Computed values

r²SCAN+rVV10 gives HoMnPS in Pmn2₁ (remark: 4f moments left out) a largest atomic moment of 4.02 μB, a magnetisation of 0.00 T and a lead of parallel spins over the best other order of -253 meV per magnetic atom.
LDA gives Sc3SbBi2 in P-3m1 a formation energy of -0.86 eV per atom.
r²SCAN+rVV10 predicts that the Mössbauer hyperfine parameters of 121Sb in LiPbSb in P4/nmm has an isomer shift against InSb (Sb) of 0.06 mm/s, a quadrupole coupling (Sb) of -2.12 mm/s, a field gradient Vzz (Sb) of 4.84 ×10²¹ V/m² and a field gradient's asymmetry (Sb) of 0.00.
Stillinger-Weber (force field) gives the Cd₂HgS₂Se(100) surface in Cmc2₁ (12.6 Å thick) a surface energy of 0.89 J/m².
r2SCAN gives Ba3Zn2Al2 in Pbcm a net magnetic moment of 0.04 μB per atom.
r2SCAN predicts that ferroelectric orthorhombic ZrO₂ has a lattice constant a of 5.288 Å, a lattice constant b of 5.076 Å and a lattice constant c of 5.099 Å. In the lab, ZrO2 (Pca21) shows a = 5.26, b = 5.068, c = 5.077 Å (diffraction, on the paper's own axes).
r2SCAN gives AuOCl in R3̄ a net magnetic moment of 0.00 μB per atom.
r²SCAN + spin-orbit coupling predicts that hole transport in CuAu-ordered GaAs₀.₅P₀.₅ has a Seebeck coefficient at 600 K (doping 1e+18 per cm³) of 578 μV/K, a Seebeck coefficient at 600 K (doping 1e+19 per cm³) of 382 μV/K, a Seebeck coefficient at 600 K (doping 1e+20 per cm³) of 204 μV/K and a Seebeck coefficient at 600 K (doping 1e+21 per cm³) of 77 μV/K.
r²SCAN+rVV10 gives C₁₁H₈Cl₄N₃ORe in P1̄ a mean Bader charge (Re) of 2.27 e, a mean Bader charge (C) of 0.18 e, a mean Bader charge (O) of -0.73 e, a mean Bader charge (N) of -0.86 e, a mean Bader charge (H) of 0.11 e and a mean Bader charge (Cl) of -0.45 e.
r²SCAN+U with independent particles and r²SCAN+U's gap, where absorption reaches 1 per μm predicts that Rb₄V₂O₇ in C2/m (remark: by direct transitions alone, 0.04 eV above the indirect gap) has a photon energy at which absorption reaches 1 per μm of 3.98 eV.
r2SCAN gives Hf₃TiIn in Imm2 (+2% uniaxial strain parallel to [100]) a lowest optical phonon at the zone centre (negative if imaginary) of 53.01 cm⁻¹.
r²SCAN shifted to the HSE06 gap gives chalcopyrite ZnSnN₂ in I4̄2d a refractive index at 589 nm (across c) of 2.60 and a refractive index at 589 nm (along c) of 2.59.
r2SCAN gives Li₅RuO₆ in C2/m a field gradient Vzz (Ru) of -2.14 ×10²¹ V/m², a field gradient's asymmetry (Ru) of 0.54, a quadrupole coupling size (Ru) of 23.8 MHz and a highest NQR line (Ru) of 6.78 MHz.
r2SCAN gives GdLuCu2O2S2 in P4mm an electron density of states mass of 0.35 m_e, an effective density of conduction states at 300 K of 5.2e+18 per cm³, a distance to the next conduction band of its spin of 0.63 eV, a hole mass of 1.2 m_e, a hole density of states mass of 2.9 m_e and an effective density of valence states at 300 K of 1.2e+20 per cm³.
r2SCAN predicts that LaCu in Pnma has a plasma energy of 2.4 eV, a root mean square Fermi speed of 0.32 ×10⁶ m/s, a states of both spins at Fermi level of 0.54 per eV per atom, an electron phonon coupling lambda of 0.46, a transport electron phonon coupling of 0.48 and a phonon energy below which half of the transport coupling lies of 8.4 meV.
r2SCAN predicts that Ca₂Zn₁₂Al₅ in R3̄m has a nearest neighbours (Zn–Zn) of 2.57 Å, a nearest neighbours (Zn–Al) of 2.59 Å, a nearest neighbours (Al–Al) of 2.61 Å and a nearest neighbours (Ca–Al) of 3.14 Å.
PBEsol gives USbSe in P4/nmm a density of states within about 0.4 eV of the Fermi level of 1.887 states/eV per atom, a spin polarisation near the Fermi level of 83.73 % and a largest spin moment on one atom of 2.233 μB. Experiment gives USbSe (P4/nmm) an ordered moment of 1.5 μB (ZrSiS type, for U).
r²SCAN+rVV10 predicts that PbS in P6₃mc has a hole mass (in the ab plane) of 0.62 m_e and a hole mass (along c) of 0.21 m_e. Experimentally, PbS (Fm-3m) has a hole mass of 0.1 m_e. Experimentally, PbS (halite, Fm-3m) has a hole mass of 0.1 m_e (density-of-states).
PBEsol+DMFT at 600 K with a fixed double counting, paramagnetic predicts that LaCoAl₄ in Pmma has a paramagnet's gap by DMFT of 0.0 eV, a mass enhancement by DMFT of 1.09, an electronic heat capacity coefficient γ by DMFT, per formula unit of 3.6 mJ/(mol K²), a largest instantaneous local moment along one axis by DMFT of 1.33 μB and a paramagnet's largest lasting local moment along one axis by DMFT of 0.05 μB.
r2SCAN gives Ag₂PoS₃ in Cc an energy above hull of 0.0 meV/atom, a cohesive energy of 2.89 eV/atom, a density of 6.28 g/cm³ and a formation energy with spin-orbit coupling of -0.041 eV/atom.
r²SCAN + spin-orbit coupling predicts that electrons in SrSe2O5 in P-1 has a highest power factor over relaxation time (300 K) of 6.0 ×10¹⁰ W/(m K² s), a highest power factor over relaxation time (600 K) of 7.3 ×10¹⁰ W/(m K² s) and a highest power factor over relaxation time (900 K) of 7.3 ×10¹⁰ W/(m K² s).
r²SCAN+rVV10 predicts that HgNO3 in P21 has an energy above hull of 25 meV/atom, a cohesive energy of 3.19 eV/atom, a density of 5.97 g/cm³ and a formation energy with spin-orbit coupling of -0.370 eV/atom.
r²SCAN+rVV10 predicts that C₂H₆KNO₄S₂ in P2₁/c has a hole mass (along a) of 7.0 m_e.
r²SCAN+U gives Zn₄CoO₅ in P3m1 a hole mass (in the ab plane) of 4.5 m_e.
rVV10 predicts that LuBrI₂ in P2₁/m (biaxial ε∥ = -0.75%, (010) plane) has a lowest optical phonon at the zone centre (negative if imaginary) of 36.22 cm⁻¹.
r2SCAN gives CaYZnAl in F4̄3m a colour CIELAB (L*) of 78, a colour CIELAB (a*) of 0.00, a colour CIELAB (b*) of -5 and a colour CIELAB (C*) of 5.
r²SCAN+U gives YInMo₂O₈ in P3̄m1 a bulk modulus of 34 GPa.
PET-MAD-S 1.6+D3(BJ) (machine-learned potential) predicts that Be₃HgS₃Se in R3m (remark: without LO-TO splitting) has a highest zone-center phonon frequency of 645 cm⁻¹.
r²SCAN+rVV10 with HSE06 band edges predicts that C_O in Sn₂(SO₄)₃ in P1̄ (atomic position 2i: 0.31, 0.77, 0.03) (remark: further charges may be stable) has a unpaired electrons (charge 0) of 0.00, a unpaired electrons (charge -1) of 1 and a unpaired electrons (charge -2) of 0.00.
r²SCAN+rVV10 predicts that Fm-3m Pd(111) on Pm-3m Cu3Au(111) has a work of separation of 3.75 J/m², a shortest distance across of 2.62 Å and a contact potential of 0.41 eV.
r²SCAN+rVV10 predicts that neutral Va_Mo in V₂MoO₈ in Cmm2 (Mo-rich) (remark: Another defect let the crystal relax to a form that is 2 meV per atom lower, so the crystal is unstable at 0 K) has a unrelaxed formation energy of 17.33 eV and a change of net moment of 0.0 μB.
HSE06, on the structure from r²SCAN+U, of the electrons alone, at long wavelengths gives MgFeVMo3O14 in P21 a birefringence of 0.085 and a refractive index of 1.876.